{"compound": "Ca3GeSe4", "space_group": "R3m", "method": "HSE", "calculated VBM–CBM gap [eV]": 1.38}
{"compound": "InRbO2", "space_group": "I-42d", "method": "GGA-PBE", "calculated VBM–CBM gap [eV]": 1.74}
{"compound": "CuLi5SbAs", "space_group": "Pmma", "method": "r²SCAN", "calculated VBM–CBM gap [eV]": 0.00}
{"compound": "ordered CsI0.5Br0.5", "space_group": "R-3m", "method": "HSE", "calculated VBM–CBM gap [eV]": 4.86}
{"compound": "AlBN2", "space_group": "P-4m2", "system": "(110)-plane biaxial strain: +2%", "method": "HSE06@PBE", "calculated VBM–CBM gap [eV]": 4.42}
{"compound": "NaCuHfS3", "space_group": "Cmcm", "method": "HSE", "calculated VBM–CBM gap [eV]": 1.55, "lab value": "NaCuHfS3 (Pnma): band gap = 1.5 eV (powder, diffuse reflectance)"}
{"compound": "Rb2GeTeO6", "space_group": "P-31c", "method": "HSE", "calculated VBM–CBM gap [eV]": 4.64}
{"compound": "BN", "system": "sheet", "method": "rSCAN", "calculated VBM–CBM gap [eV]": 5.22}
{"compound": "nadorite (PbSbO2Cl)", "method": "HSE06+D3", "calculated VBM–CBM gap [eV]": 2.75}
{"compound": "SrZrN2", "space_group": "P4/nmm", "method": "HSE", "calculated VBM–CBM gap [eV]": 2.31}
{"compound": "MgAl2O4 spinel", "space_group": "Fd-3m", "method": "PBE0@PBE", "calculated VBM–CBM gap [eV]": 7.79}
{"compound": "GeB4O7", "space_group": "P2_12_12", "method": "HSE", "calculated VBM–CBM gap [eV]": 5.15}
{"compound": "InLi2Sb", "space_group": "P4/mmm", "system": "(001)-plane biaxial strain: +0.8%", "method": "GGA-PBEsol", "calculated VBM–CBM gap [eV]": 0.00}
{"compound": "Li2Y4NiO8", "space_group": "C2/m", "method": "HSE", "calculated VBM–CBM gap [eV]": 5.01}
{"compound": "Al2InP3", "space_group": "P3m1", "system": "+2% [1-100] uniaxial strain", "method": "LDA", "calculated VBM–CBM gap [eV]": 1.06}
{"compound": "α-BiBr", "space_group": "C2/m", "method": "HSE", "calculated VBM–CBM gap [eV]": 1.01, "lab value": "band gap = 0.26 eV (4.2 K, scanning tunnelling spectroscopy away from step edges)"}